## YSbS3 (P21/m), Zr substituting for Y, growth conditions most conducive to defect formation
r²SCAN+rVV10 with HSE06 band edges results
defect formation energy at mid-gap: 0.59 eV

## orthorhombic cesium dihydrogen arsenate, electron carriers
r²SCAN with spin–orbit coupling results
Seebeck coefficient at 300 K and a carrier concentration of 1e+18 cm⁻³: -407 uV/K
Seebeck coefficient at 300 K and a carrier concentration of 1e+19 cm⁻³: -216 uV/K
Seebeck coefficient at 300 K and a carrier concentration of 1e+20 cm⁻³: -70 uV/K

## RbH2PO4·H2O (P21/c)
r2SCAN results
energy above the ground-state hull: 5 meV atom⁻¹
cohesive energy of the solid: 4.22 eV per atom
density: 2.62 g/cc

## ScPt5Zn4 (P4/mmm)
r2SCAN results
avg. Bader charge (Sc): 1.62 e
avg. Bader charge (Pt): -0.85 e
avg. Bader charge (Zn): 0.66 e

## Sr2Rh5B4 (Fmmm)
r2SCAN results
remark: without LO-TO splitting
highest-frequency Γ mode without LO–TO splitting: 668 cm⁻¹

## Cu4In2Sn (R-3m), at the lattice parameters of Au4In2Sn
PBEsol results
average nearest-neighbor distance ⟨dNN⟩: 2.754 angstrom
avg. NN distance at the Cu site (6 neighbors): 2.776 angstrom

## Cs2Mn(SeO4)2·6H2O (P21/c)
r²SCAN+U results
formation energy: -1.27 eV per atom

## Ca2Ni4PAs3 (C222), Sn substituting for As (4-fold site), site fraction 1/9
r2SCAN results
average DOS within approximately ±0.4 eV of the Fermi level: 0.556 states/eV per atom

## Tb4As2Se3 (Cm), elements: metals
r²SCAN+rVV10 results
remark: another defect is cheaper
lowest formation energy of an AB + BA antisite defect pair: 4.27 eV

## Ca2CuCoN2 (Pmmm)
r²SCAN shifted to the HSE06 gap results
RI at 589 nm (along a): 3.77
index of refraction along b at a wavelength of 589 nm: 2.25
index of refraction along c at a wavelength of 589 nm: 2.78

## AcNpO4 (C2/c)
r2SCAN results
hole effective mass mh* at 15° from [001]: 2.2 m_0
m* of holes at 15° from the normal to (100): 9.2 m_0

## NbPd3 (001)/ZnGa2O4 (100) Schottky contact
r²SCAN+rVV10 with HSE06 band edges results
remark: this method failed a lab check: a barrier's change between two metals on one substrate
electron injection barrier: 0.66 eV
hole injection barrier: 3.76 eV

## CuP2Se (Pbca), Se monovacancy, growth conditions most conducive to defect formation
r²SCAN+rVV10 with HSE06 band edges results
defect formation energy at mid-gap: 1.47 eV

## CaGe3Se4 (Pm)
r2SCAN results
electron m* at 6° relative to the a axis: 0.35 m_0
electron effective mass me* along the b direction: 0.37 m_0
electron effective mass me* at 6° from the (001) normal: 2.4 m_0

## Sr2Pt4AgSn3 (P-4m2)
r2SCAN results
density of states at the Fermi level with spin-orbit coupling: 0.46 per eV per atom

## La6Ir3Au (P21/m)
r2SCAN results
nearest-neighbour La–Ir distance: 2.81 angstrom
nearest-neighbour La–Au distance: 3.20 angstrom

## alpha-cadmium diphosphide, (001)-plane biaxial strain: +1.2%
PBEsol results
atomic volume: 23.1 A^3/atom
measured: unstrained CdP2 (Pna21): volume = 23.07 Å³/atom (diffraction)

## hcp sodium
r2SCAN results
elastic tensor component C11: 11.4 GPa
elastic tensor component C12: 7.7 GPa
elastic tensor component C13: 3.7 GPa
elastic tensor component C33: 15.9 GPa
elastic tensor component C44: 2.7 GPa

## Co2NbMoS6 (P1)
r²SCAN+rVV10 results
formation energy: -0.72 eV per atom

## Fm-3m Pt(110) on C2/m MgV2O6(001)
r²SCAN+rVV10 results
closest atomic contact across the interface: 2.02 angstrom
interface dipole: 0.436 eV

## AuPt2Zn (I-4m2)
PBEsol results
atomic volume: 15.2 A^3/atom

## Hf3Pd2In3 (P-62m)
r2SCAN results
computed VBM–CBM gap: 0.00 eV

## TaPd8Au2 (C2/m)
r2SCAN results
ε2^inter(0.5 eV): 83
ε2^inter(0.75 eV): 66
ε2^inter(1 eV): 61
ε2^inter(1.25 eV): 56
ε2^inter(1.5 eV): 44
ε2^inter(2 eV): 28

## Pd2SeBr2 (I41/amd)
r²SCAN+rVV10 results
principal component of the electric field gradient at the selenium site: 7.95 ×10²¹ V/m²
EFG asymmetry parameter η at the Se site: 0.00
principal component of the electric field gradient at the bromine site: -36.6 ×10²¹ V/m²
EFG asymmetry parameter η at the Br site: 0.04
Br quadrupolar coupling magnitude: 273 MHz
highest nuclear quadrupole resonance frequency of bromine: 137 MHz

## Cs2Ni(NO3)4(001) surface (P-1), outermost layer CsO, subsurface O
r²SCAN+U results
Ni magnetic moment (topmost sites, within atomic spheres): 1.68 μ_B

## GeIrF6 (R-3)
SevenNet-l3i5 (machine-learned potential) results
lowest q = 0 optical phonon frequency ν_opt (minus sign if imaginary): 87.14 cm⁻¹

## La4PdAl (P21/m)
r2SCAN results
R(450 nm): 56 %
R(550 nm): 64 %
R(633 nm): 65 %
R(650 nm): 65 %

## YBr3 (R-3), at 300 K
r²SCAN+rVV10 results
frequency at 50% cumulative lattice thermal conductivity for 100 nm grains: 31 cm⁻¹
frequency at 90% cumulative lattice thermal conductivity for 100 nm grains: 99 cm⁻¹

## (In0.104Al0.896)2O3 (R-3c), random mixed crystal
HSE06 results
computed electronic band gap Eg with SOC included: 6.45 eV

## SrPd3P2 (C2/m)
r2SCAN results
principal component of the electric field gradient at the strontium site: -2.77 ×10²¹ V/m²
EFG asymmetry parameter η at the Sr site: 0.12
Sr quadrupolar coupling magnitude: 20.4 MHz
highest nuclear quadrupole resonance frequency of strontium: 3.40 MHz

## BaCaMgAsP (Cmc21)
HSE06 with spin–orbit coupling results
σa/τ (undoped, 600 K): 2.1e-05 ×10¹⁸ per Ω m s
σa/τ (undoped, 900 K): 0.0027 ×10¹⁸ per Ω m s
ratio of b-axis electrical conductivity to relaxation time at 600 K without doping: 4.8e-06 ×10¹⁸ per Ω m s
ratio of b-axis electrical conductivity to relaxation time at 900 K without doping: 0.00053 ×10¹⁸ per Ω m s
undoped conductivity σ along lattice vector c divided by scattering time τ at 600 K: 1.6e-05 ×10¹⁸ per Ω m s
undoped conductivity σ along lattice vector c divided by scattering time τ at 900 K: 0.0020 ×10¹⁸ per Ω m s

## Mg3Hf3Zr (P63/m)
r2SCAN results
formation energy: 0.09 eV per atom